Simulation summary

| Compound | Space group | Case | Theory | Calculated band gap [eV] | experimental value |
|---|---|---|---|---|---|
| Ge31TcTe8Se24 | R3m | - | r²SCAN+rVV10 | 0.25 | - |
| Pb₁₆Ti₁₅WO₄₈ | Fm3̄m | - | r²SCANh | 0.00 | - |
| MgZn₂S₃ | P3̄m1 | - | hybrid DFT (HSE06) | 1.32 | - |
| K2CeAs2O6 | P-3m1 | - | hybrid DFT (HSE06) | 3.03 | - |
| AgSeO₃ | P2₁/m | - | hybrid DFT (HSE06) | 0.00 | - |
| ordered HgS₀.₅Te₀.₅ | R3m | - | DFT (LDA) | 0.00 | - |
| InAl4N5 | R-3m | +1.6% biaxial strain in the (0001) plane, other dimensions held | mTASK | 4.14 | Al0.8In0.2N (alloy, P63mc): band gap = 4.44 eV (film, in the basal plane, 300 K, spectroscopic ellipsometry) |
| HAsO₃ | P2₁/c | - | hybrid DFT (HSE06) | 5.52 | - |
| CuCo₂F₉ | C2 | - | r²SCAN+U | 1.46 | - |
| Sr₁₀Sb₂Te₇ | Cmcm | - | r²SCAN+rVV10 | 1.36 | - |
| YPtPdIn | P6₃mc | - | hybrid DFT (HSE06) | 0.00 | - |
| NbVO5 | P21/m | - | DFT (LDA) | 1.81 | - |
| SrO₂ | Immm | - | r²SCANh | 3.81 | - |
| LuIr₂Al₃ | P6/mmm | - | HSEsol | 0.00 | - |
| La₁₅RuO₁₆Se₄S₈ | Pmm2 | - | hybrid DFT (HSE06) | 2.26 | - |
| Cu₂CdSiTeS₃ | Cm | - | hybrid DFT (HSE06) | 1.71 | - |